DFT results

formula  space group  case  functional  remark  result  experimental value
tetragonal La-Pd-Sn compound La₂Pd₅Sn  No. 107  -  r2SCAN  -  N(E_F) with SOC 0.12 per eV per atom  -
tetragonal nickel chromium nitride (NiCrN₂)  No. 122  -  r2SCAN  -  interband ε_2 averaged over 800–2500 nm 24  -
Pb0.244Mg0.756Se  Fm-3m  random alloy  r²SCAN+rVV10  -  mean Pb–Se NN distance 2.98 angstrom; mean Mg–Se NN distance 2.78 angstrom  -
orthorhombic Ba-Pt-Ga compound BaPt₅Ga₂  No. 71  -  r2SCAN  -  shear modulus 53.4 GPa; Young's modulus (Y) 142 GPa; Poisson's ratio ν 0.33; D_calc 14.1 g/cm³; bulk modulus B 136 GPa; elastic anisotropy index Aᵁ 0.37  -
melt-quenched amorphous zinc gallium zirconium oxide (Zn₀.₅₅Ga₀.₂₈Zr₀.₁₇O₁.₃₁)  -  -  r²SCAN+rVV10  a learned potential made the glass  harmonic specific heat at 100 K 0.219 J g⁻¹ K⁻¹; harmonic specific heat at 150 K 0.318 J g⁻¹ K⁻¹; harmonic specific heat at 200 K 0.393 J g⁻¹ K⁻¹; harmonic specific heat at 250 K 0.448 J g⁻¹ K⁻¹; harmonic specific heat at 300 K 0.488 J g⁻¹ K⁻¹; harmonic specific heat at 400 K 0.538 J g⁻¹ K⁻¹  -
L10 NiFe  -  Fe and Ni on each other's sites, charge: 0  r2SCAN  -  formation energy of a pair of neighbouring anti-site defects 0.51 eV  -
CoNi2  C2/m  -  r2SCAN  -  fractional change in magnetic moment per fractional change in volume 0.55; bulk modulus B 222 GPa  -
monoclinic cesium strontium magnesium sulfide (Cs₂SrMg₂S₄)  No. 12  -  SevenNet-l3i5 (machine-learned potential)  -  lowest optical phonon frequency at Γ (imaginary shown as negative) 35.90 cm^-1  -
trigonal Zr-Pd-In compound ZrPd₃In₂  No. 164  -  r2SCAN  -  real relative permittivity (n² − k²) at 633 nm -0.34; ε_2 at 633 nm 14  -
P6̄m2 WN(0001)/F4̄3m AlSb(110) interface  -  -  r²SCAN+rVV10  this method failed a lab check: work of separation  work of separation (WoS) 2.99 J m⁻²  -
malayaite (SnCaSiO₅)  -  -  HSE06  -  cell volume per atom 12.3 A^3/atom  volume = 12.13 Å³/atom (300 K, diffraction)
monoclinic K₄P₂O₆·4H₂O  No. 9  -  r2SCAN  -  ΔE_f -1.70 eV/atom  -
Ga2ScAlO6  C2/m  on the lattice of Lu2ScAlO6  SCAN  -  m_e* 0.32 m0  -
orthorhombic Y-Rh-Ga compound YRhGa  No. 62  -  PBEsol  -  cell volume per atom 18.4 A^3/atom  -
Y4AlN3  P63/mmc  -  r2SCAN  -  imaginary part of the interband dielectric function at 0.5 eV 8.2; imaginary part of the interband dielectric function at 0.75 eV 11; imaginary part of the interband dielectric function at 1 eV 25; imaginary part of the interband dielectric function at 1.25 eV 18; imaginary part of the interband dielectric function at 1.5 eV 9.5; imaginary part of the interband dielectric function at 2 eV 5.7  -
MgPdPt4Sb  P4/mmm  -  r2SCAN  -  energy below which phonons contribute half of the electrical resistivity at 77 K 10 meV  -
orthorhombic CoC₄N₂H₄Cl₂  No. 65  -  r²SCAN+rVV10  -  density-of-states mass m_d* for holes 13 m0; effective density of states in the valence band at 300 K 1.2e+21 cm^-3; energy offset ΔE to the next same-spin valence band 0.00 eV  -
orthorhombic AgCaPO₄  No. 63  -  HSE06  -  computed electronic band gap 3.79 eV  -
triclinic zirconium zinc oxide (Zr₆ZnO)  No. 2  -  r2SCAN  -  shortest Zr–O bond length 2.20 angstrom; shortest Zr–Zn bond length 2.70 angstrom  -
orthorhombic radium nickel fluoride (RaNiF₄)  No. 36  -  r²SCAN+U  -  electron effective mass for density of states calculations 10 m0; CB effective density of states at 300 K 7.9e+20 cm^-3; E(next same-spin CB) − E(lowest CB) 0.01 eV; hole effective mass m_h* 21 m0; density-of-states mass m_d* for holes 17 m0; effective density of states in the valence band at 300 K 1.7e+21 cm^-3  -
tetragonal thorium nickel arsenide (ThNiAs₂)  No. 129  -  r2SCAN  the magnetic order is undecided  max. atomic moment 0.24 μB; magnetization 0.04 T; absolute spin polarisation at the Fermi level 72 %; min(E_non-FM) − E_FM 0.0 meV per magnetic atom  -
orthorhombic SnCl₃Br  No. 31  under 4.5 GPa  HSE06+D3  without LO-TO splitting  highest phonon wavenumber at q = 0 (without LO–TO splitting) 403 cm^-1  -
orthorhombic BaH₂Cl₄  No. 70  -  r²SCAN+rVV10  -  mean Bader charge on barium atoms 1.63 e; mean Bader charge on hydrogen atoms 0.44 e; mean Bader charge on chlorine atoms -0.63 e  -
orthorhombic Mg-Hf-Rh compound Mg₅HfRh₆  No. 65  -  r2SCAN  -  mean Bader charge on magnesium atoms 1.59 e; mean Bader charge on hafnium atoms 1.63 e; mean Bader charge on rhodium atoms -1.59 e  -
tetragonal Cr-Ni-Rh compound CrNi₂Rh₅  No. 139  -  r2SCAN  -  magnetic moment at the Cr site -2.69 μB; magnetic moment at the Ni site 0.90 μB  -
tetragonal ScSF  No. 129  -  HSE06  -  length of lattice vector a 3.535 angstrom; unit-cell parameter c 6.566 angstrom; D_calc 3.886 g/cm³; average distance from each atom to its closest neighbor 2.423 angstrom; mean bond length at the S site for 13-fold coordination 2.887 angstrom  -
BaZn2(PO4)2  P21/c  Ba on Zn's site, site 4e at 0.43 0.07 0.71  r²SCAN with HSE06 band edges  -  unpaired electron count at charge +1 1; unpaired electron count at charge 0 0.00  -
CIPS (CuInP2S6)  Cc  -  r²SCAN+rVV10  -  cell volume per atom 21.1 A^3/atom  -
tetragonal CoAg₂Ba₂O₂Se₂(100) surface  No. 139  6.0 Å thick film  HSE06  -  surface IP 3.53 eV  -
orthorhombic Ta-V-Cu compound Ta₅V₅Cu₂  No. 51  (2,2) superlattice  PBEsol  -  cell volume per atom 14.8 A^3/atom  -
monoclinic CuGeSiP₃  No. 8  -  the study of doping limits (r²SCAN, against HSE06's band edges)  -  n-type pinning energy below the CBM -0.26 eV; p-type doping limit relative to the valence band maximum -1.05 eV; lower of the n-type and p-type doping limits -1.05 eV  -
ScAgS2  P3m1  -  HSE06  -  C44 13.95 GPa; VRH Poisson's ratio 0.351; polycrystalline longitudinal sound velocity 4.883 km/s; shear sound speed (polycrystalline) 2.341 km/s; elastic-constant Debye temperature T_D 283.9 K  -